Simulation summary

Within DFT-r2SCAN, rhombohedral Ca3CoRhO6 (R-3c) is found to have a magnetic moment of 0.36 μ_B/atom. When it is measured, the saturation moment per atom is 0.3636 μB (in a saturating field, field-induced saturation magnetisation).